Task: estimate the HSE06 hybrid DFT result for WO3 (Pbcm).
Answer: ΔH<sub>f</sub> -2.12 eV/atom
When WO3 (monoclinic, P21/c) is measured, the formation enthalpy is -842.7 kJ/mol, or -2.184 eV/atom (298 K).

Task: estimate the r2SCAN meta-GGA result for FeNbSi (Cmcm, orthorhombic).
Answer: ΔH<sub>f</sub> -0.51 eV/atom

Task: estimate the r2SCAN+U result for Cu<sub>3</sub>B<sub>2</sub>O<sub>6</sub> (P6/m, hexagonal).
Answer: ΔH<sub>f</sub> -1.55 eV/atom

Task: estimate the DFT (PBEsol) result for NbTa<sub>3</sub>As<sub>2</sub>P<sub>2</sub> (Cm, monoclinic).
Answer: ΔH<sub>f</sub> -0.85 eV/atom

Task: estimate the SCAN result for Zr3TiS8 (R-3m) (remark: doubtful: it includes the strain energy of another functional's geometry).
Answer: ΔH<sub>f</sub> -1.76 eV/atom

Q: What does r2SCAN meta-GGA give for Cs2RaAm2O7 (I4/mmm)?
A: The ΔH<sub>f</sub> is -2.52 eV/atom.

Task: estimate the HSE06 hybrid DFT result for CuCaF<sub>4</sub> (P2<sub>1</sub>/c, monoclinic).
Answer: ΔH<sub>f</sub> -2.95 eV/atom

Task: estimate the r2SCAN+rVV10 result for ReMo2Se4Te2 (P3m1).
Answer: ΔH<sub>f</sub> -0.37 eV/atom

Q: What does r2SCAN meta-GGA give for VLi<sub>4</sub>O<sub>4</sub>F (P2<sub>1</sub>, monoclinic)?
A: The ΔH<sub>f</sub> is -2.68 eV/atom.

Q: What does r2SCAN meta-GGA give for Y3MnFe2C6 (Amm2)?
A: The ΔH<sub>f</sub> is -0.31 eV/atom.

Q: What does HSE06 hybrid DFT give for TiWHfN<sub>3</sub> (P-3m1, trigonal)?
A: The ΔH<sub>f</sub> is -1.09 eV/atom.

Q: What does HSE06 hybrid DFT give for BaSiAs<sub>2</sub> (I-42d, tetragonal)?
A: The ΔH<sub>f</sub> is -0.73 eV/atom.

Task: estimate the r2SCAN+rVV10 result for CsRb2GaAs2 (Ibam).
Answer: ΔH<sub>f</sub> -0.56 eV/atom

Q: What does r2SCAN meta-GGA give for ZnAuYb (Pnma, orthorhombic)?
A: The ΔH<sub>f</sub> is -0.72 eV/atom.

Task: estimate the r2SCAN meta-GGA result for NaSc(HPO4)2 (Cc).
Answer: ΔH<sub>f</sub> -2.46 eV/atom

Task: estimate the r2SCAN meta-GGA result for Ga<sub>2</sub>PtNiLa (P4/nmm, tetragonal).
Answer: ΔH<sub>f</sub> -0.84 eV/atom

Task: estimate the r2SCAN meta-GGA result for GaFe<sub>4</sub>Ti<sub>3</sub> (P4/mmm, tetragonal).
Answer: ΔH<sub>f</sub> -0.17 eV/atom

Task: estimate the r2SCAN meta-GGA result for GaRhNb (P-6m2, hexagonal).
Answer: ΔH<sub>f</sub> -0.58 eV/atom

Task: estimate the SevenNet-l3i5 (machine-learned potential) result for MnCN<sub>2</sub> (R-3m, rhombohedral).
Answer: ΔH<sub>f</sub> -0.08 eV/atom

Q: What does r2SCAN-L give for PuGa2 (P6/mmm) (remark: doubtful: it includes the strain energy of another functional's geometry)?
A: The ΔH<sub>f</sub> is -0.55 eV/atom.
In experiments on it, the formation enthalpy is -189.9 kJ/mol (solution calorimetry).

Q: What does r2SCAN meta-GGA give for LaNi6Cu6 (Immm)?
A: The ΔH<sub>f</sub> is -0.06 eV/atom.

Task: estimate the MACE-MPA-0 (machine-learned potential) result for NbTaN (P31m, trigonal).
Answer: ΔH<sub>f</sub> -0.89 eV/atom

Q: What does r2SCAN meta-GGA give for PbSnBa<sub>2</sub>O<sub>6</sub> (P4/mmm, tetragonal)?
A: The ΔH<sub>f</sub> is -2.17 eV/atom.

Q: What does SOGGA give for Ce4Cu4O4TeS3 (I4mm) (remark: doubtful: it includes the strain energy of another functional's geometry)?
A: The ΔH<sub>f</sub> is -1.90 eV/atom.

Q: What does r2SCAN meta-GGA give for ThCr2Si2-type Pd<sub>2</sub>BaAs<sub>2</sub> (I4/mmm, tetragonal)?
A: The ΔH<sub>f</sub> is -0.83 eV/atom.

Task: estimate the r2SCAN meta-GGA result for InRh<sub>4</sub>Ca<sub>2</sub>As<sub>3</sub> (P-4m2, tetragonal).
Answer: ΔH<sub>f</sub> -0.79 eV/atom

Q: What does r2SCAN meta-GGA give for Ga<sub>2</sub>CuIr<sub>3</sub>Mg<sub>3</sub> (P-62m, hexagonal)?
A: The ΔH<sub>f</sub> is -0.38 eV/atom.

Q: What does MS2 give for C40 VSi<sub>2</sub> (P6<sub>4</sub>22, hexagonal)?
A: The ΔH<sub>f</sub> is -0.36 eV/atom.
In experiments on VSi2 (P6422), the formation enthalpy is -112.4 kJ/mol (powder, high-temperature calorimetry).

Q: What does DFT (PBEsol) give for Ir<sub>2</sub>Nb<sub>5</sub>Zr (P-4m2, tetragonal)?
A: The ΔH<sub>f</sub> is -0.43 eV/atom.

Q: What does r2SCAN meta-GGA give for LaNiAl4Ge2 (R-3m)?
A: The ΔH<sub>f</sub> is -0.57 eV/atom.

Task: estimate the r2SCAN meta-GGA result for Ba4Sr2Lu3Bi3O18 (Cm).
Answer: ΔH<sub>f</sub> -2.67 eV/atom

Q: What does DFT-LDA give for Rh<sub>3</sub>Ta (P6<sub>3</sub>/mmc, hexagonal)?
A: The ΔH<sub>f</sub> is -0.60 eV/atom.